Simulation summary

## CeO2(110)/orthorhombic CaSnO3(100) stack
r²SCAN+rVV10 results
work of separation: 1.41 J/m²
shortest distance across: 2.30 Å
interface dipole: -0.91 eV

## D019 Fe3Ge
PBEsol results
density of states within about 0.2 eV of the Fermi level: 0.718 states/eV per atom
spin polarisation near the Fermi level: -27.57 %
largest spin moment on one atom: 2.064 μB
lab value: ordered moment = 2 μB (hexagonal kagome, Mn3Sn type, for Fe)

## Li2MoTe4 (I-42m)
r²SCAN+rVV10 results
volume: 32.6 Å³ per atom

## NaCl-type beryllium sulfide
TASK results
calculated smallest direct gap: 5.450 eV

## CoGa2Se4 (I-4)
r²SCAN and PBEsol+U results
remark: signs depend on the cell's orientation
piezoelectric stress coefficient (e14): 0.06 C/m²
piezoelectric stress coefficient (e15): 0.08 C/m²
piezoelectric stress coefficient (e31): 0.04 C/m²
piezoelectric stress coefficient (e36): 0.02 C/m²

## BaCr2S3 (Cmcm)
r2SCAN results
magnetic moment: 0.00 μB per atom

## amorphous Nb2O5, Ru on Nb's site, mean over sites
r2SCAN results
remark: the same calculation in HSE06 failed its lab check; a learned potential made the glass
transition level above valence band (+1/0): 1.31 eV
transition level above valence band (0/-1): 2.04 eV
transition level above valence band (-1/-2): 2.53 eV
transition level above valence band (-2/-3): 2.80 eV
transition level above valence band (0/-2): 2.29 eV

## HfI4 (C2/c), Zr on Hf's site, in the growth that favours it most
r²SCAN+rVV10 with HSE06 band edges results
formation energy with Fermi level at valence band top (charge 0): 0.21 eV
formation energy with Fermi level at valence band top (charge -1): 2.86 eV
formation energy with Fermi level at valence band top (charge -2): 6.49 eV